DFT results

When orthorhombic Pd6Ni2Te [Cmmm] (double counting: fixed, bands: r2scan, kelvin: 600) is calculated with r2SCAN+DMFT at 600 K with a fixed double counting, paramagnetic, the paramagnet's gap by DMFT is 0.0 eV, the paramagnet's largest lasting local moment along one axis by DMFT is 0.75 μB and the largest instantaneous local moment along one axis by DMFT is 1.04 μB.
When AlB2-type CrB2 [P6/mmm] (j: 0.53, double counting: fixed, bands: r2scan, kelvin: 600) is calculated with r2SCAN+DMFT at 600 K with J = 0.53 eV and a fixed double counting, paramagnetic, the paramagnet's gap by DMFT is 0.0 eV, the paramagnet's largest lasting local moment along one axis by DMFT is 0.72 μB and the largest instantaneous local moment along one axis by DMFT is 1.95 μB. In the lab, CrB2 (P6/mmm) shows a band gap of 0 eV (a metal, no gap).
When tetragonal Mn2LaP2 [I4/mmm] is calculated with r2SCAN+DMFT at 600 K with a fixed double counting, paramagnetic, the paramagnet's gap by DMFT is 0.0 eV, the largest instantaneous local moment along one axis by DMFT is 2.90 μB and the lasting local moment by DMFT is 2.36 μB.
We ran r2SCAN+DMFT at 600 K with a fixed double counting, paramagnetic on rhombohedral Cu5Co3 [R-3m] and found that its paramagnet's gap by DMFT is 0.0 eV, its largest instantaneous local moment along one axis by DMFT is 1.55 μB and its paramagnet's largest lasting local moment along one axis by DMFT is 0.62 μB.
We ran PBEsol+DMFT at 600 K with a fixed double counting, paramagnetic on Ni5H4 [R-3m] and found that its paramagnet's gap by DMFT is 0.0 eV, its mass enhancement by DMFT is 1.60, its electronic heat capacity coefficient γ by DMFT, per formula unit is 14.3 mJ/(mol K²), its largest instantaneous local moment along one axis by DMFT is 1.02 μB and its paramagnet's largest lasting local moment along one axis by DMFT is 0.20 μB.
We ran r2SCAN+DMFT at 600 K with a fixed double counting, paramagnetic on rhombohedral InCo4Ge3 [R3] and found that its paramagnet's gap by DMFT is 0.0 eV, its largest instantaneous local moment along one axis by DMFT is 1.39 μB and its paramagnet's largest lasting local moment along one axis by DMFT is 0.27 μB.
When monoclinic CoMo [P21/m] (double counting: fixed, bands: r2scan, kelvin: 600) is calculated with r2SCAN+DMFT at 600 K with a fixed double counting, paramagnetic, the paramagnet's gap by DMFT is 0.0 eV, the paramagnet's largest lasting local moment along one axis by DMFT is 0.72 μB and the largest instantaneous local moment along one axis by DMFT is 1.74 μB.
When monoclinic CuAgO2 [C2/m] (double counting: following, bands: pbesol, kelvin: 600) is calculated with PBEsol+DMFT at 600 K, paramagnetic, the paramagnet's gap by DMFT is 0.0 eV, the mass enhancement by DMFT is 1.25, the electronic heat capacity coefficient γ by DMFT, per formula unit is 8.4 mJ/(mol K²), the paramagnet's largest lasting local moment along one axis by DMFT is 0.17 μB and the largest instantaneous local moment along one axis by DMFT is 0.79 μB.
We ran r2SCAN+DMFT at 600 K with a fixed double counting, paramagnetic on orthorhombic NiFe2B [Pnma] and found that its paramagnet's gap by DMFT is 0.0 eV, its largest instantaneous local moment along one axis by DMFT is 2.04 μB and its paramagnet's largest lasting local moment along one axis by DMFT is 1.06 μB.
When tetragonal Co4LuGe2 [P42/mnm] (double counting: fixed, bands: r2scan, kelvin: 600) is calculated with r2SCAN+DMFT at 600 K with a fixed double counting, paramagnetic, the paramagnet's gap by DMFT is 0.0 eV, the paramagnet's largest lasting local moment along one axis by DMFT is 0.28 μB and the largest instantaneous local moment along one axis by DMFT is 1.46 μB.
We ran r2SCAN+DMFT at 600 K with a fixed double counting, paramagnetic on 1T-CrSe2 (double counting: fixed, kelvin: 600) and found that its paramagnet's gap by DMFT is 0.0 eV, its paramagnet's largest lasting local moment along one axis by DMFT is 2.68 μB and its largest instantaneous local moment along one axis by DMFT is 3.05 μB. In the lab, CrSe2 (1H (trigonal prismatic) monolayer, P63/mmc) shows a band gap of 0.75 eV (monolayer, film, nanostructure, scanning tunneling spectroscopy).
When Zr3Co [Cmcm] is calculated with PBEsol+DMFT at 600 K with a fixed double counting, paramagnetic, the paramagnet's gap by DMFT is 0.0 eV, the mass enhancement by DMFT is 1.07, the electronic heat capacity coefficient γ by DMFT, per formula unit is 12.8 mJ/(mol K²), the instantaneous local moment by DMFT is 1.435 μB and the lasting local moment by DMFT is 0.13 μB.
When monoclinic NbTi8 [C2/m] (double counting: fixed, bands: pbesol, kelvin: 600) is calculated with PBEsol+DMFT at 600 K with a fixed double counting, paramagnetic, the paramagnet's gap by DMFT is 0.0 eV, the mass enhancement by DMFT is 1.20, the electronic heat capacity coefficient γ by DMFT, per formula unit is 32.6 mJ/(mol K²), the paramagnet's largest lasting local moment along one axis by DMFT is 0.20 μB and the largest instantaneous local moment along one axis by DMFT is 1.80 μB.
When cubic GaCoMnV [F-43m] (double counting: fixed, bands: pbesol, kelvin: 600) is calculated with PBEsol+DMFT at 600 K with a fixed double counting, paramagnetic, the paramagnet's gap by DMFT is 0.0 eV, the lasting local moment by DMFT is 0.23 μB and the largest instantaneous local moment along one axis by DMFT is 1.97 μB.
We ran r2SCAN+DMFT at 600 K with a fixed double counting, paramagnetic on full-Heusler FeCo2Ge (double counting: fixed, kelvin: 600) and found that its paramagnet's gap by DMFT is 0.0 eV, its paramagnet's largest lasting local moment along one axis by DMFT is 2.55 μB and its largest instantaneous local moment along one axis by DMFT is 2.76 μB.
When hexagonal AlCr4GeC2 [P-6m2] (double counting: fixed, bands: r2scan, kelvin: 600) is calculated with r2SCAN+DMFT at 600 K with a fixed double counting, paramagnetic, the paramagnet's gap by DMFT is 0.0 eV.
When tetragonal CoLaSi3 [I4mm] is calculated with PBEsol+DMFT at 600 K with a fixed double counting, paramagnetic, the paramagnet's gap by DMFT is 0.0 eV, the mass enhancement by DMFT is 1.11, the electronic heat capacity coefficient γ by DMFT, per formula unit is 5.0 mJ/(mol K²), the instantaneous local moment by DMFT is 1.341 μB and the lasting local moment by DMFT is 0.06 μB.
We ran r2SCAN+DMFT at 600 K with a fixed double counting, paramagnetic on tetragonal V2OsO6 [P-421m] (double counting: fixed, bands: r2scan, kelvin: 600) and found that its paramagnet's gap by DMFT is 0.0 eV, its paramagnet's largest lasting local moment along one axis by DMFT is 1.23 μB and its largest instantaneous local moment along one axis by DMFT is 1.81 μB.
When trigonal AlCrV [P3m1] (double counting: fixed, bands: r2scan, kelvin: 600) is calculated with r2SCAN+DMFT at 600 K with a fixed double counting, paramagnetic, the paramagnet's gap by DMFT is 0.0 eV, the lasting local moment by DMFT is 2.01 μB and the instantaneous local moment by DMFT is 2.75 μB.
When trigonal BeMn6Nb6Si3As2 [P3] (double counting: fixed, bands: pbesol, kelvin: 600) is calculated with PBEsol+DMFT at 600 K with a fixed double counting, paramagnetic, the paramagnet's gap by DMFT is 0.0 eV, the mass enhancement by DMFT is 3.24, the electronic heat capacity coefficient γ by DMFT, per formula unit is 109.1 mJ/(mol K²), the paramagnet's largest lasting local moment along one axis by DMFT is 1.73 μB and the largest instantaneous local moment along one axis by DMFT is 2.58 μB.